First-principles data

r2SCAN+U predicts that KNaMnO2 (potassium sodium manganese oxide) in #66 has a vibrational entropy at 50 K of 12.0 J/(mol K), a vibrational entropy at 100 K of 40.5 J/(mol K), a vibrational entropy at 200 K of 94.5 J/(mol K), a vibrational entropy at 298 K of 135.5 J/(mol K), a vibrational entropy at 600 K of 216.5 J/(mol K) and a vibrational entropy at 1000 K of 278.5 J/(mol K).

DFT (r2SCAN) gives Ti3HfC2Sb2 in #156 an energy above the convex hull of 29 meV per atom, a cohesive energy of the solid of 5.87 eV/atom, a Fermi-level density of states of 0.62 per eV per atom, a bare Sommerfeld coefficient of 11.76 mJ/(mol K²), a D_calc of 7.88 g/cm^3 and a spin-orbit-corrected formation energy per atom of -0.774 eV/atom.

DFT (r2SCAN) gives Sr2ZnGa3 intermetallic in #8 an energy above the convex hull of 16 meV per atom, a cohesive energy of the solid of 2.76 eV/atom, a Fermi-level density of states of 0.31 per eV per atom, a bare Sommerfeld coefficient of 4.32 mJ/(mol K²) and a D_calc of 5.32 g/cm^3.

DFT (r2SCAN) gives Fe3Ni3Pd2 in Pmmm an energy above the convex hull of 39 meV per atom, a cohesive energy of the solid of 4.61 eV/atom, a Fermi-level density of states of 0.55 per eV per atom, a bare Sommerfeld coefficient of 10.32 mJ/(mol K²) and a D_calc of 9.39 g/cm^3.

PBEsol+DMFT predicts that NiAg in Pmma has a γ of 18.872 mJ/(mol K²).

DFT (r2SCAN) predicts that B-type Gd2O3 has a vibrational entropy at 50 K of 11.5 J/(mol K), a vibrational entropy at 100 K of 36.0 J/(mol K), a vibrational entropy at 200 K of 84.0 J/(mol K), a vibrational entropy at 298 K of 122.5 J/(mol K), a vibrational entropy at 600 K of 201.5 J/(mol K) and a vibrational entropy at 1000 K of 263.5 J/(mol K). In the lab, it shows a standard entropy of 150.6 J/(mol K) (monoclinic, 298 K).

DFT (r2SCAN) predicts that Ti3RhGe2 in Immm has an energy above the convex hull of 36 meV per atom, a cohesive energy of the solid of 5.29 eV/atom, a Fermi-level density of states of 0.78 per eV per atom, a bare Sommerfeld coefficient of 11.10 mJ/(mol K²) and a D_calc of 6.91 g/cm^3.

PBEsol+DMFT gives Ni3Se4 in C2/m (on the lattice of Pd3Se4) a γ of 15.225 mJ/(mol K²).

PBEsol+DMFT gives CsCo2P2 (cesium cobalt phosphide) in #139 (+1.6% uniaxial strain along [001]) a γ of 6.525 mJ/(mol K²).

r2SCAN, harmonic, at constant volume predicts that Zn3TeO6 in #146 has a constant-volume heat capacity at 298 K (r2SCAN, harmonic approximation) of 192 J/(mol K).

PBEsol+DMFT at 600 K with a fixed double counting, paramagnetic gives NiBi3 in Pnma an energy gap from paramagnetic DMFT of 0.0 eV, a m*/m_band (DMFT) of 1.10, a γ_DMFT per f.u. of 5.4 mJ/(mol K²), a highest DMFT-calculated instantaneous local moment along the quantization axis of 0.95 μ_B and a largest dynamically screened local magnetic moment along a single axis in the paramagnetic phase (DMFT) of 0.04 μ_B. As measured, it has a band gap of 0 eV (orthorhombic, a metal, no gap) and a Sommerfeld coefficient of 11.08 mJ/(mol K²) (from the low-temperature heat capacity, on a polycrystal).

PET-OMAD-S (machine-learned potential) predicts that hexagonal close-packed Pb (started as hcp) has a min. optical phonon freq. at Γ (imag. as negative) of 20.88 cm^-1, a linear CTE α_avg (300 K) of 34.89 ppm/K, a linear thermal expansion coefficient perpendicular to the c axis at room temperature of 36.06 ppm/K, a linear thermal expansion coefficient parallel to the c axis at room temperature of 32.56 ppm/K, a mode-averaged Grüneisen parameter at room temperature of 3.008 and a C_P(T = 300 K) of 27.19 J/(mol K). In experiments on Pb (Fm-3m), the linear thermal expansion coefficient is 29.1 10⁻⁶/K (293 to 373 K, 99.9% pure) and the Grüneisen parameter is 2.77 (293 K). In experiments on Pb (fcc, Fm-3m), the heat capacity is 26.9 J/(mol K) (293 K). In experiments on Pb (phase not stated), the linear thermal expansion coefficient is 29 10⁻⁶/K (273 to 373 K, mean coefficient) and the linear thermal expansion coefficient is 29 10⁻⁶/K (273 to 373 K, mean, from total elongation 0-100 °C).

DFT-PBEsol predicts that NbBaNO2 in #99 has a min. optical phonon freq. at Γ (imag. as negative) of 130.4 cm^-1, a linear CTE α_avg (300 K) of 7.465 ppm/K, a mode-averaged Grüneisen parameter at room temperature of 0.952, a C_P(T = 300 K) of 101.25 J/(mol K) and a S at 298.15 K of 116.05 J/(mol K).

DFT (r2SCAN) gives ReGe2 (rhenium germanide) in #12 an energy above the convex hull of 34 meV per atom, a cohesive energy of the solid of 5.07 eV/atom, a Fermi-level density of states of 0.38 per eV per atom, a bare Sommerfeld coefficient of 2.70 mJ/(mol K²), a D_calc of 11.4 g/cm^3 and a spin-orbit-corrected formation energy per atom of 0.055 eV/atom. Experiment gives ReGe2 (phase not stated) a formation enthalpy of -8.37 kJ/mol (vapor-tension measurements).

DFT (r2SCAN) predicts that LaZnAl2 intermetallic in #62 has an energy above the convex hull of 73 meV per atom, a cohesive energy of the solid of 3.59 eV/atom, a Fermi-level density of states of 0.48 per eV per atom, a bare Sommerfeld coefficient of 4.56 mJ/(mol K²) and a D_calc of 4.81 g/cm^3.

DFT (r2SCAN) predicts that MgZn2As2 (magnesium zinc arsenide) in #164 has an isochoric heat capacity C_V at T = 50 K of 42.5 J/(mol K), an isochoric heat capacity C_V at T = 100 K of 86.5 J/(mol K), an isochoric heat capacity C_V at T = 200 K of 112.5 J/(mol K), an isochoric heat capacity C_V at T = 298 K of 119.0 J/(mol K), an isochoric heat capacity C_V at T = 600 K of 123.5 J/(mol K) and an isochoric heat capacity C_V at T = 1000 K of 124.0 J/(mol K).